Calculated properties

AuK4BO3 in P-6m2 by HSE06 -> calculated smallest direct band-gap energy Eg,dir 2.38 eV
Cs2Po in Fm-3m by HSE06 -> calculated smallest direct band-gap energy Eg,dir 2.62 eV
sodium oxalate in Immm by HSE06 -> calculated smallest direct band-gap energy Eg,dir 4.78 eV, theoretical density 2.26 g/cc
PbCaSe2 in R-3m by rev-vdW-DF2 -> calculated smallest direct band-gap energy Eg,dir 1.35 eV
caesium oxide in P42/nmc by PBE -> calculated smallest direct band-gap energy Eg,dir 1.23 eV [experimental value: Cs2O (R-3m): smallest direct gap = 2.2 eV (powder, 4.2 K, optical absorption)]
NaCl-type manganese telluride by HSE06 -> calculated smallest direct band-gap energy Eg,dir 1.86 eV [experimental value: MnTe (NiAs type, P63/mmc): smallest direct gap = 1.3 eV (approximate)]
AlPN2 in Cc by HSE06 -> calculated smallest direct band-gap energy Eg,dir 3.79 eV, theoretical density 2.76 g/cc
tolbachite (CuCl2) in C2/m by r2SCAN+rVV10 -> calculated smallest direct band-gap energy Eg,dir 1.24 eV
Na2GeRuO6 in C2/c by r²SCAN -> calculated smallest direct band-gap energy Eg,dir 0.44 eV
KBiP2Se6 in P21 by HSE06 -> calculated smallest direct band-gap energy Eg,dir 2.64 eV
rock-salt SrO in Fm-3m by HSE06 -> calculated smallest direct band-gap energy Eg,dir 4.88 eV, theoretical density 5.03 g/cc, energy relative to competing phases -777 meV atom⁻¹ [experimental value: smallest direct gap = 5.79 eV (NaCl type, single crystal, 2 K, direct gap at X point), density = 4.99 g/cm³ (rock salt, 300 K, X-ray density)]
InOCl in Pmmn by HSE06 -> calculated smallest direct band-gap energy Eg,dir 4.08 eV
alpha-lanthanum sesquisulfide by HSE06 -> calculated smallest direct band-gap energy Eg,dir 1.73 eV [experimental value: La2S3 (γ, Th3P4-defect structure, I-43d): optical gap = 2.8 eV]
perovskite MoCaO3 by r2SCAN+U -> calculated smallest direct band-gap energy Eg,dir 1.20 eV
BaGa2Te4 in Cccm by HSE06 -> calculated smallest direct band-gap energy Eg,dir 1.34 eV
LaTaO4 in Cmc21 by HSE06 -> calculated smallest direct band-gap energy Eg,dir 5.03 eV